First-principles data

According to DFT (PBEsol), NaCl has a mean linear thermal expansion coefficient at 300 K of 36.95 10⁻⁶/K, a mean Grüneisen parameter at 300 K of 1.629, a heat capacity at constant pressure at 300 K of 50.36 J/(mol K) and an entropy at 298.15 K of 71.42 J/(mol K). In the lab, it shows a linear thermal expansion coefficient of 40 10⁻⁶/K (cubic, single crystal, 298 K), a Grüneisen parameter of 1.57 (at the Debye temperature), a heat capacity of 49.71 J/(mol K) (298 K) and a standard entropy of 72.38 J/(mol K) (298 K).

At the PET-OMAD-S (machine-learned potential) level, Mg3CaS4 (Pm-3m, #221) shows a mean linear thermal expansion coefficient at 300 K of 16.47 10⁻⁶/K, a mean Grüneisen parameter at 300 K of 1.811, a heat capacity at constant pressure at 300 K of 187.36 J/(mol K) and an entropy at 298.15 K of 219.52 J/(mol K).

According to DFT (PBEsol), ordered In0.75Ga0.25P (P-43m, #215) has a mean linear thermal expansion coefficient at 300 K of 4.751 10⁻⁶/K, a mean Grüneisen parameter at 300 K of 0.646, a heat capacity at constant pressure at 300 K of 45.02 J/(mol K) and an entropy at 298.15 K of 61.70 J/(mol K).

According to PET-OMAD-S (machine-learned potential), ZnTe (at 4.5 GPa) has a mean linear thermal expansion coefficient at 300 K of 3.251 10⁻⁶/K, a mean Grüneisen parameter at 300 K of 0.451, a heat capacity at constant pressure at 300 K of 47.60 J/(mol K) and an entropy at 298.15 K of 79.26 J/(mol K). Experimentally, ZnTe (F-43m) at ambient pressure has a linear thermal expansion coefficient of 8.2 10⁻⁶/K (300 K) and a heat capacity of 49.79 J/(mol K) (298 K). Experimentally, ZnTe (zincblende, F-43m) at ambient pressure has a Grüneisen parameter of 0.07 (low-temperature limit, from thermal expansion) and a standard entropy of 79 J/(mol K) (298 K).

According to DFT (PBE), fcc Ca (Fm-3m, #225) has a mean linear thermal expansion coefficient at 300 K of 20.93 10⁻⁶/K, a mean Grüneisen parameter at 300 K of 1.098, a heat capacity at constant pressure at 300 K of 25.69 J/(mol K) and an entropy at 298.15 K of 42.92 J/(mol K). In experiments on it, the linear thermal expansion coefficient is 22 10⁻⁶/K (below 300 C), the Grüneisen parameter is 1.16 (from cV/beta extrapolated to 0 K), the heat capacity is 25 J/(mol K) (fcc) and the standard entropy is 9.9 cal/(mol K) (α, 298 K).

According to DFT-LDA, body-centered cubic Ba (at 1.5 GPa) has a mean linear thermal expansion coefficient at 300 K of 2.171 10⁻⁶/K, a mean Grüneisen parameter at 300 K of 0.096, a heat capacity at constant pressure at 300 K of 25.64 J/(mol K) and an entropy at 298.15 K of 61.26 J/(mol K). Measurements on Ba (Im-3m) at ambient pressure find a Grüneisen parameter of 0.9 (298 K, approximate). Measurements on Ba (bcc, Im-3m) at ambient pressure find a linear thermal expansion coefficient of 19 10⁻⁶/K (293 K), a heat capacity of 28.07 J/(mol K) (298 K) and a standard entropy of 62.8 J/(mol K) (298 K).

At the DFT (PBEsol) level, rock-salt SrS (Fm-3m) (at 2 GPa) shows a mean linear thermal expansion coefficient at 300 K of 11.20 10⁻⁶/K, a mean Grüneisen parameter at 300 K of 1.372, a heat capacity at constant pressure at 300 K of 47.64 J/(mol K) and an entropy at 298.15 K of 65.60 J/(mol K). Experiment gives SrS (Fm-3m) at ambient pressure a heat capacity of 48.7 J/(mol K) (298.15 K, evaluated compilation) and a standard entropy of 68.2 J/(mol K) (298.15 K, evaluated compilation). Experiment gives SrS (rock salt, Fm-3m) at ambient pressure a linear thermal expansion coefficient of 14 10⁻⁶/K (298 K).

At the DFT (PBEsol) level, Mg2CaSb2 (C2/m, #12) shows a mean linear thermal expansion coefficient at 300 K of 14.04 10⁻⁶/K, a mean Grüneisen parameter at 300 K of 1.268, a heat capacity at constant pressure at 300 K of 120.10 J/(mol K) and an entropy at 298.15 K of 180.55 J/(mol K).

According to DFT (PBEsol), CdTe has a mean linear thermal expansion coefficient at 300 K of 5.264 10⁻⁶/K, a mean Grüneisen parameter at 300 K of 0.558, a heat capacity at constant pressure at 300 K of 48.82 J/(mol K) and an entropy at 298.15 K of 95.02 J/(mol K). As measured, CdTe (F-43m) has a linear thermal expansion coefficient of 4.9 10⁻⁶/K (zincblende, average), a Grüneisen parameter of 0.52 (high-temperature value, thermal expansion), a heat capacity of 49.2 J/(mol K) (cubic, 300 K) and a standard entropy of 100 J/(mol K) (single crystal, 298 K).

At the PET-OMAD-S (machine-learned potential) level, altaite (PbTe) shows a mean linear thermal expansion coefficient at 300 K of 24.76 10⁻⁶/K, a mean Grüneisen parameter at 300 K of 2.463, a heat capacity at constant pressure at 300 K of 52.10 J/(mol K) and an entropy at 298.15 K of 110.48 J/(mol K). Experimentally, it has a linear thermal expansion coefficient of 19.8 10⁻⁶/K (cubic, 300 K), a Grüneisen parameter of 2.03 (rocksalt, temperature-independent value, diffraction), a heat capacity of 50.7 J/(mol K) and a standard entropy of 110 J/(mol K) (altaite, 298.15 K).

According to DFT (PBEsol), GaAs (at 4 GPa) has a mean linear thermal expansion coefficient at 300 K of 3.939 10⁻⁶/K, a mean Grüneisen parameter at 300 K of 0.583, a heat capacity at constant pressure at 300 K of 46.16 J/(mol K) and an entropy at 298.15 K of 64.62 J/(mol K). In the lab, GaAs (F-43m) at ambient pressure shows a Grüneisen parameter of 0.75 (high-temperature value, thermal expansion). In the lab, GaAs (cubic, F-43m) at ambient pressure shows a linear thermal expansion coefficient of 5.9 10⁻⁶/K. In the lab, GaAs (zincblende, F-43m) at ambient pressure shows a heat capacity of 50.6 J/(mol K) (300 K) and a standard entropy of 63 J/(mol K) (298 K).

According to DFT (PBEsol), Al4OsRu (Cmmm, #65) has a mean linear thermal expansion coefficient at 300 K of 7.621 10⁻⁶/K, a mean Grüneisen parameter at 300 K of 1.683, a heat capacity at constant pressure at 300 K of 130.20 J/(mol K) and an entropy at 298.15 K of 134.76 J/(mol K).

At the DFT (PBEsol) level, rock-salt LaSb (Fm-3m) shows a mean linear thermal expansion coefficient at 300 K of 10.10 10⁻⁶/K, a mean Grüneisen parameter at 300 K of 1.434, a heat capacity at constant pressure at 300 K of 49.66 J/(mol K) and an entropy at 298.15 K of 87.14 J/(mol K).

According to DFT (PBEsol), ZnBeTe2 (P-4m2, #115) has a mean linear thermal expansion coefficient at 300 K of 7.925 10⁻⁶/K, a mean Grüneisen parameter at 300 K of 0.879, a heat capacity at constant pressure at 300 K of 90.52 J/(mol K) and an entropy at 298.15 K of 134.48 J/(mol K).

At the DFT (PBEsol) level, Mg2AgRh (Fm-3m) shows a mean linear thermal expansion coefficient at 300 K of 15.31 10⁻⁶/K, a mean Grüneisen parameter at 300 K of 1.866, a heat capacity at constant pressure at 300 K of 95.96 J/(mol K) and an entropy at 298.15 K of 130.80 J/(mol K).

According to DFT (PBEsol), ZnSe has a mean linear thermal expansion coefficient at 300 K of 7.405 10⁻⁶/K, a mean Grüneisen parameter at 300 K of 0.830, a heat capacity at constant pressure at 300 K of 47.54 J/(mol K) and an entropy at 298.15 K of 72.32 J/(mol K). In the lab, it shows a linear thermal expansion coefficient of 7.7 10⁻⁶/K, a Grüneisen parameter of 0.75 (high-temperature value, thermal expansion), a heat capacity of 49 J/(mol K) (sphalerite) and a standard entropy of 16.8 cal/(mol K) (298 K).

At the DFT (PBEsol) level, B2 AlIr shows a mean linear thermal expansion coefficient at 300 K of 7.687 10⁻⁶/K, a mean Grüneisen parameter at 300 K of 2.070, a heat capacity at constant pressure at 300 K of 45.42 J/(mol K) and an entropy at 298.15 K of 54.46 J/(mol K).

At the DFT (PBEsol) level, Ga (Cmce, #64) shows a mean linear thermal expansion coefficient at 300 K of 18.99 10⁻⁶/K, a mean Grüneisen parameter at 300 K of 1.654, a heat capacity at constant pressure at 300 K of 24.84 J/(mol K) and an entropy at 298.15 K of 40.72 J/(mol K). In the lab, Ga (Cmce) shows a linear thermal expansion coefficient of 18 10⁻⁶/K (A11), a Grüneisen parameter of 1.45 (orthorhombic, 293 K), a heat capacity of 26.3 J/(mol K) (orthorhombic) and a standard entropy of 9.758 cal/(mol K) (298.15 K).

According to DFT (PBEsol), rock-salt RbI has a mean linear thermal expansion coefficient at 300 K of 40.77 10⁻⁶/K, a mean Grüneisen parameter at 300 K of 1.600, a heat capacity at constant pressure at 300 K of 52.46 J/(mol K) and an entropy at 298.15 K of 118.10 J/(mol K). As measured, RbI (Fm-3m) has a linear thermal expansion coefficient of 39.2 10⁻⁶/K (283 K), a Grüneisen parameter of 1.487 (rock salt, single crystal, 295 K), a heat capacity of 51.86 J/(mol K) (rock salt, single crystal, 298 K) and a standard entropy of 118 J/(mol K) (cubic, 298 K).

At the DFT (PBE) level, rock-salt SrO (Fm-3m) shows a mean linear thermal expansion coefficient at 300 K of 14.31 10⁻⁶/K, a mean Grüneisen parameter at 300 K of 1.700, a heat capacity at constant pressure at 300 K of 46.26 J/(mol K) and an entropy at 298.15 K of 56.92 J/(mol K). Experiment gives it a linear thermal expansion coefficient of 13.5 10⁻⁶/K (cubic, 293 to 923 K), a Grüneisen parameter of 1.733 (rock salt, 296 K, thermodynamic, from expansion, bulk modulus and heat capacity), a heat capacity of 44.736 J/(mol K) (298 K, from polynomial fit against temperature) and a standard entropy of 55.5 J/(mol K) (cubic, 298 K).

According to PET-OMAD-S (machine-learned potential), ordered ZnTe0.5Se0.5 (P-4m2, #115) has a mean linear thermal expansion coefficient at 300 K of 7.814 10⁻⁶/K, a mean Grüneisen parameter at 300 K of 0.818, a heat capacity at constant pressure at 300 K of 48.04 J/(mol K) and an entropy at 298.15 K of 77.92 J/(mol K).

According to PET-OMAD-S (machine-learned potential), InAs (at 3 GPa) has a mean linear thermal expansion coefficient at 300 K of 2.292 10⁻⁶/K, a mean Grüneisen parameter at 300 K of 0.319, a heat capacity at constant pressure at 300 K of 47.30 J/(mol K) and an entropy at 298.15 K of 77.42 J/(mol K). Measurements on InAs (F-43m) at ambient pressure find a Grüneisen parameter of 0.57 (high-temperature value, thermal expansion) and a standard entropy of 75.7 J/(mol K) (single crystal, 298 K). Measurements on InAs (cubic, F-43m) at ambient pressure find a heat capacity of 47.78 J/(mol K). Measurements on InAs (sphalerite, F-43m) at ambient pressure find a linear thermal expansion coefficient of 4.7 10⁻⁶/K (300 K).

According to PET-OMAD-S (machine-learned potential), GaBaSiH (Cm, #8) has a mean linear thermal expansion coefficient at 300 K of 16.63 10⁻⁶/K, a mean Grüneisen parameter at 300 K of 1.482, a heat capacity at constant pressure at 300 K of 77.68 J/(mol K) and an entropy at 298.15 K of 110.80 J/(mol K).

According to DFT (PBEsol), Ta (Im-3m, #229) has a mean linear thermal expansion coefficient at 300 K of 6.745 10⁻⁶/K, a mean Grüneisen parameter at 300 K of 1.809, a heat capacity at constant pressure at 300 K of 25.43 J/(mol K) and an entropy at 298.15 K of 41.17 J/(mol K). In experiments on it, the linear thermal expansion coefficient is 6.5 10⁻⁶/K (body-centered cubic), the Grüneisen parameter is 1.66 (298 K, heat capacity taken from Debye model, expansion and bulk modulus), the heat capacity is 25.37 J/(mol K) and the standard entropy is 9.9 cal/(mol K) (bcc).

At the PET-OMAD-S (machine-learned potential) level, AlSb (at 2 GPa) shows a mean linear thermal expansion coefficient at 300 K of 1.388 10⁻⁶/K, a mean Grüneisen parameter at 300 K of 0.189, a heat capacity at constant pressure at 300 K of 45.14 J/(mol K) and an entropy at 298.15 K of 65.24 J/(mol K). Measurements on AlSb (F-43m) at ambient pressure find a Grüneisen parameter of 0.6 (high-temperature value, thermal expansion) and a standard entropy of 15.36 cal/(mol K) (298 K). Measurements on AlSb (zincblende, F-43m) at ambient pressure find a linear thermal expansion coefficient of 3.7 10⁻⁶/K (300 K) and a heat capacity of 46.4 J/(mol K) (298.15 K).

According to DFT (PBEsol), AlB2-type ZrB2 has a mean linear thermal expansion coefficient at 300 K of 4.653 10⁻⁶/K, a mean Grüneisen parameter at 300 K of 1.329, a heat capacity at constant pressure at 300 K of 48.18 J/(mol K) and an entropy at 298.15 K of 34.92 J/(mol K). Experiment gives ZrB2 (P6/mmm) a linear thermal expansion coefficient of 5.9 10⁻⁶/K (300 to 1300 K), a heat capacity of 48.6 J/(mol K) (298 K) and a standard entropy of 35.9 J/(mol K) (298 K).

According to DFT (PBEsol), Bi-I has a mean linear thermal expansion coefficient at 300 K of 9.643 10⁻⁶/K, a mean Grüneisen parameter at 300 K of 0.901, a heat capacity at constant pressure at 300 K of 25.03 J/(mol K) and an entropy at 298.15 K of 55.72 J/(mol K). Experiment gives it a linear thermal expansion coefficient of 13.45 10⁻⁶/K (rhombohedral), a Grüneisen parameter of 1.1, a heat capacity of 26 J/(mol K) (273 to 373 K, mean over range) and a standard entropy of 13.56 cal/(mol K) (rhombohedral).

At the DFT (PBEsol) level, damiaoite (In2Pt) shows a mean linear thermal expansion coefficient at 300 K of 11.31 10⁻⁶/K, a mean Grüneisen parameter at 300 K of 1.935, a heat capacity at constant pressure at 300 K of 75.15 J/(mol K) and an entropy at 298.15 K of 128.67 J/(mol K).

According to PET-OMAD-S (machine-learned potential), B4AsN3 (P-43m) has a mean linear thermal expansion coefficient at 300 K of 4.384 10⁻⁶/K, a mean Grüneisen parameter at 300 K of 1.276, a heat capacity at constant pressure at 300 K of 101.60 J/(mol K) and an entropy at 298.15 K of 60.264 J/(mol K).

According to PET-OMAD-S (machine-learned potential), NaInS2 (C2/m) has a mean linear thermal expansion coefficient at 300 K of 21.85 10⁻⁶/K, a mean Grüneisen parameter at 300 K of 1.639, a heat capacity at constant pressure at 300 K of 96.56 J/(mol K) and an entropy at 298.15 K of 131.12 J/(mol K).

According to PET-OMAD-S (machine-learned potential), ilmenite-type NbNaO3 has a mean linear thermal expansion coefficient at 300 K of 14.12 10⁻⁶/K, a mean Grüneisen parameter at 300 K of 1.183, a heat capacity at constant pressure at 300 K of 99.05 J/(mol K) and an entropy at 298.15 K of 103.10 J/(mol K). Measurements on NbNaO3 (rhombic, Pbcm) find a standard entropy of 117 J/(mol K) (298 K).

At the DFT (PBEsol) level, Ta4As3P (C2) shows a mean linear thermal expansion coefficient at 300 K of 5.741 10⁻⁶/K, a mean Grüneisen parameter at 300 K of 1.488, a heat capacity at constant pressure at 300 K of 183.76 J/(mol K) and an entropy at 298.15 K of 230.64 J/(mol K).